DFT results

C12H8CuN10 in P21/c, monoclinic
functional: r²SCAN+rVV10
density: 1.74 g/cm³

TlZnF3 in Pm-3m, cubic
functional: HSE06+BSE
refractive index at 589 nm including excitonic effects: 2.031

Ag3Au3Sn2 in C2/m, monoclinic
functional: DFT-r2SCAN
(ρλ)_max (worst transport axis): 12.8 ×10⁻¹⁶ Ω m²

W2SeTe3 in Cm, sheet, 1 layer
functional: rVV10
cleavage energy Ecl: 0.5 J m⁻²

Cs2NaSmF6 in Fm-3m, cubic
functional: DFT-r2SCAN
remark: 4f levels left out
ΔE_hull: 0.0 meV atom⁻¹
density: 4.84 g/cm³

HgSnBi2 in Fm-3m
functional: MACE-MPA-0 (machine-learned potential)
enthalpy of formation: 0.1 eV per atom

La2PtO2 in I4/mmm
functional: DFT-r2SCAN
magnitude of the O quadrupole coupling constant: 0.485 MHz
frequency of the uppermost O NQR line: 0.145 MHz

Mn3As2 in C2/m, monoclinic, (20-1) surface, top layer half a layer of Mn, then MnAs
functional: DFT-r2SCAN
outward relaxation of surface Mn atoms relative to the slab center: -0.85 angstrom

Sr2SmCu2GaO7 in Ima2, orthorhombic
functional: DFT-r2SCAN
Pugh's ratio B/G: 2.00
longitudinal wave speed cL: 5.85 km/s
shear wave velocity: 3.20 km/s
Debye sound velocity vD: 3.57 km/s
T_Debye: 451 K
amorphous limit of the lattice thermal conductivity: 1.2 W/m·K

Y2CuSi2 in C2/m
functional: DFT-r2SCAN
remark: metallic, and in good metals electrons carry most of the heat
Pugh's ratio B/G: 1.45
longitudinal wave speed cL: 6.05 km/s
shear wave velocity: 3.63 km/s
Debye sound velocity vD: 4.01 km/s
T_Debye: 445 K
amorphous limit of the lattice thermal conductivity: 1.0 W/m·K

V3Cu in Cmmm, orthorhombic
functional: SevenNet-l3i5 (machine-learned potential)
enthalpy of formation: 0.1 eV per atom

Ge5Sn in Imm2, orthorhombic
functional: DFT-PBEsol
cell volume per atom: 25 Å³/atom

wurtzite GaN, defect pair of tin at the gallium position and a vacancy on the nitrogen sublattice (Sn_Ga–V_N)
functional: DFT-HSE06
E(2+/1+) - E_VBM: 2.50 eV
E_CBM - E(2+/1+): 0.70 eV
E(1+/0) - E_VBM: 2.56 eV
E_CBM - E(1+/0): 0.64 eV

Ti3Te2Se2 in C2/m, monoclinic
functional: DFT-r2SCAN
spontaneous magnetization: 0.037 T
spin polarization of the density of states at the Fermi level: -29 %

La4Ga2O9 cuspidine
functional: DFT-r2SCAN
density: 5.68 g/cm³
energy relative to competing phases: -4 meV atom⁻¹
atomization energy per atom: 6.35 eV per atom

Cd3Zn3SeTe5 in P3m1, trigonal, pressure: 1 GPa
functional: PET-MAD-S 1.6 (machine-learned potential)
frequency of the lowest Γ-point optical mode (negative values denote imaginary frequencies): 20.12 cm⁻¹

Tl2SiSe3 in P-1, triclinic, (001) plane strained biaxially by -2.4%, remaining dimensions unchanged
functional: DFT-HSE06
average distance from each atom to its closest neighbor: 2.543 angstrom
minimum distance from Si to its nearest neighbors: 2.230 angstrom
maximum distance from Si to its first-shell neighbors: 2.318 angstrom

RbCuSbCl6 in P1, triclinic
functional: r²SCAN+rVV10
mh* at 7° from [111]: 7.1 m0
mh* at 6° from [1−10]: 11 m0
mh* at 6° from [11−1]: 20 m0

GdPt2 in Fd-3m
functional: vdW-DF2
enthalpy of formation: -1.1 eV per atom
experiment: formation enthalpy = -299.9 kJ/mol (powder, direct synthesis calorimetry)

La7Ru2Sn2 in Imm2, orthorhombic
functional: DFT-r2SCAN
Vzz(Sn): -6.91 ×10²¹ V/m²
Sn-site field-gradient asymmetry parameter: 0.80

CaPtAl2 in Cmcm
functional: DFT-r2SCAN
orbital-resolved DOS at EF for Ca 3d (eV⁻¹ per Ca atom): 0.33
orbital-resolved DOS at EF for Pt 5d (eV⁻¹ per Pt atom): 0.15
orbital-resolved DOS at EF for Al 3p (eV⁻¹ per Al atom): 0.40

Y2VO4(PO4) in I-4m2, tetragonal, electrons in the conduction band
functional: r²SCAN + SOC
peak thermoelectric power factor per relaxation time at 300 K: 5.2 ×10¹⁰ W/(m K² s)
peak thermoelectric power factor per relaxation time at 600 K: 11 ×10¹⁰ W/(m K² s)
peak thermoelectric power factor per relaxation time at 900 K: 14 ×10¹⁰ W/(m K² s)

Y3PdAg2 in P-3m1, trigonal, same cell size and shape as Y3PdZn2
functional: PET-OMAD-S (machine-learned potential)
frequency of the lowest Γ-point optical mode (negative values denote imaginary frequencies): 63.72 cm⁻¹

GdPaMn4Si4 in P4/mmm
functional: DFT-r2SCAN
unscreened plasma frequency: 2.18 eV
rms Fermi velocity ⟨v_F²⟩^(1/2): 2.38 ×10⁵ m/s
interconnect figure of merit ρλ: 26.0 ×10⁻¹⁶ Ω m²
minimum plasma frequency: 2.04 eV
ωp,max: 2.25 eV
figure of merit ρλ along the optimal transport axis: 23.8 ×10⁻¹⁶ Ω m²